Simulation summary

At the SCAN+rVV10 level, monoclinic NiWO4 ((010)-plane biaxial strain: +0.75%) (remark: not the ground state) shows a largest spin moment on one atom of 1.693 μB. In the lab, unstrained NiWO4 (P2/c) shows an ordered moment of 2.25 μB (single crystal, for Ni, single-crystal neutron diffraction).

According to SOGGA, KLu2FeO6 (space group R-3, #148) has a largest spin moment on one atom of 2.323 μB.

According to r²SCANh, FeAuF6 (space group R-3, #148) has a largest spin moment on one atom of 4.145 μB.

At the DFT (LDA) level, MgCu2WO6 (space group R3) shows a largest spin moment on one atom of 0.574 μB.

At the DFT-HSE06 level, BaEuCu2Se2F2 (space group P4mm, #99) shows a largest spin moment on one atom of 6.717 μB.

According to optB88-vdW+U, VTe2 (space group P-6m2, #187) ((0001)-plane biaxial strain: +1%) has a largest spin moment on one atom of 1.967 μB.

According to HSE12, MnBAsO (space group Pmc2_1, #26) (at 6 GPa) has a largest spin moment on one atom of 4.083 μB.

According to DFT-HSE06, ScTi2MnO6 (space group R3, #146) (remark: doubtful) has a largest spin moment on one atom of 4.541 μB.

At the ωB97X level, BaVZnF6 (space group P312, #149) shows a largest spin moment on one atom of 2.694 μB.

At the DFT-r2SCAN level, Eu4Bi2O (space group I4/mmm, #139) shows a largest spin moment on one atom of 6.580 μB.

According to HSE12, perovskite LuNiO3 (space group Pnma, #62) has a largest spin moment on one atom of 1.100 μB. Experimentally, it has an ordered moment of 1.4 μB (for Ni, the larger of two Ni sites' moments, at 2 K, by neutron diffraction, on a powder).

At the optB86b-vdW+U level, GdScO2 (space group R-3m, #166) (at 12 GPa) shows a largest spin moment on one atom of 6.840 μB.

According to DFT (LDA), Zr2FeAl3 (space group P6_3/mmc, #194) (remark: not the ground state; doubtful) has a largest spin moment on one atom of 0.002 μB.

At the r²SCAN+SOC level, MgVO3 (space group Cmcm) (-3% uniaxial strain along [001], other dimensions held) shows a largest spin moment on one atom of 1.010 μB and a largest orbital moment on one atom, in size of 0.010 μB.

At the DFT-HSE06 level, CdCrF6 (space group R-3, #148) shows a largest spin moment on one atom of 1.734 μB.

According to DFT-HSE06, CaVZnF6 (space group P312) (+1.2% biaxial strain in the (0001) plane) has a largest spin moment on one atom of 2.455 μB, an energy relative to the unstrained cell of 1.203 meV/atom and a mean in-plane stress, positive in tension of 1.199 GPa.

According to DFT-PBEsol, Rb2NaMnF6 (space group I4/mmm, #139) has a largest spin moment on one atom of 3.328 μB.

At the ωB97X level, Co2P2O7 (space group P2_1/c, #14) shows a largest spin moment on one atom of 2.754 μB.

According to DFT-PBEsol, TiMnO4 (space group P21/c) (+1% biaxial strain in the (001) plane) has a largest spin moment on one atom of 2.274 μB, an energy relative to the unstrained cell of 2.387 meV/atom and a mean in-plane stress, positive in tension of 3.976 GPa.

According to HISS, a (100)-oriented surface of Rb4IrO4 (space group I4/m, #87) (t_film = 12.2 Å) (remark: not the ground state) has a largest spin moment on one atom of 1.540 μB.

According to DFT-PBEsol, FeBi2F8 (space group C2/m) (+0.5% biaxial strain in the (001) plane) has a largest spin moment on one atom of 3.429 μB, an energy relative to the unstrained cell of 0.236 meV/atom and a mean in-plane stress, positive in tension of 0.500 GPa.

At the DFT (LDA) level, Li3CeBi2 (space group P-3m1, #164) ((10-10)-plane biaxial strain: +1.5%) shows a largest spin moment on one atom of 0.928 μB.

At the r²SCAN+rVV10 level, KCrTe2 (space group R-3m) shows a largest spin moment on one atom of 3.378 μB.

At the OFR2 level, C12H11Cl3CoN6 (space group P-1) (at 1 GPa) shows a largest spin moment on one atom of 2.465 μB.

At the r²SCAN+rVV10 level, Pb2CoWO6 (space group C2/m) (remark: not the ground state) shows a largest spin moment on one atom of 2.668 μB.

According to rev-vdW-DF2, α-O (space group C2/m, #12) (at 6 GPa) has a largest spin moment on one atom of 0.814 μB.

At the DFT-HSE06 level, a neutral Cs vacancy (11-fold site) in Cs2Sb (space group Pnma) (48-atom cell) (remark: doubtful: the result may have an error that comes from the set-up or the analysis) shows a largest spin moment on one atom of 0.154 μB.

At the DFT-r2SCAN level, the point defect S_Cl in elpasolite Cs2NaYCl6 (1 out of 24) (remark: doubtful) shows a largest spin moment on one atom of 0.715 μB.

At the DFT-r2SCAN level, Heusler Cu2MnSn (up-up-down-down spin configuration) shows a largest spin moment on one atom of 3.946 μB. Experimentally, Cu2MnSn (Heusler, Fm-3m) has an ordered moment of 4.1 μB (for Mn).

According to vdW-DF-cx, MnGa2O4 (space group C2/m, #12) (remark: not the ground state) has a largest spin moment on one atom of 4.516 μB. When MnGa2O4 (spinel, Fd-3m) is measured, the ordered moment is 3.6 μB (for Mn, Mn2+ on tetrahedral A sites, neutron diffraction).

According to DFT-r2SCAN, MnB2GeO6 (space group R-3, #148) (FM) has a largest spin moment on one atom of 4.469 μB.

According to DFT-PBEsol, Mn2Fe3Pt2Ni (space group Pmm2, #25) (remark: not the ground state) has a largest spin moment on one atom of 2.974 μB.